With r2SCAN+D3(BJ), we obtain for triclinic CuS2C2O6F6 (No. 2) (-1.5% uniaxial strain parallel to [010]) a calculated energy band gap of 0.88 eV.
Calculations on orthorhombic RhPt3Sn (No. 63) with r²SCAN yield a calculated energy band gap of 0.00 eV.
Calculations on rhombohedral Rb3NbSeTe3 (No. 160) (ε_biax = -1.2% in the (0001) plane) with HSE yield a calculated energy band gap of 1.89 eV.
Calculations on tetragonal Ba5Sm8Mn4O21 (No. 87) with HSE (remark: 4f levels left out) yield a calculated energy band gap of 3.17 eV.
With HSE03, we obtain for tetragonal Sr2Ag4ZnGe3 (No. 115) a calculated energy band gap of 0.00 eV.
Calculations on hexagonal CuRhO2 (No. 194) with HSE yield a calculated energy band gap of 2.27 eV. As measured, CuRhO2 (3-layer polytype, R-3m) has a band gap of 1.9 eV (powder, absorption edge in diffuse reflectance).
Calculations on tetragonal Ba4SbAsBr2 (No. 119) with r2SCAN0 yield a calculated energy band gap of 1.97 eV.
Calculations on monoclinic Li4Nb3V3Sb2O16 (No. 8) with r2SCAN+U yield a calculated energy band gap of 0.89 eV.
With DD-r2SCANH+SOC, we obtain for monoclinic K2ThSnSeS3 (No. 6) a calculated energy band gap of 2.47 eV.
Calculations on tetragonal ZrS (No. 129) with HSE yield a calculated energy band gap of 0.00 eV. As measured, ZrS (NaCl type, Fm-3m) has a band gap of 0 eV (a metal, no gap).
With HSE, we obtain for Cs4RbNaBi2 (P-6m2) a calculated energy band gap of 0.26 eV.
Calculations on monoclinic ordered NaBa0.5Sr0.5BO3 (No. 8) (ε_biax = -2% in the (100) plane) with HSE yield a calculated energy band gap of 5.53 eV.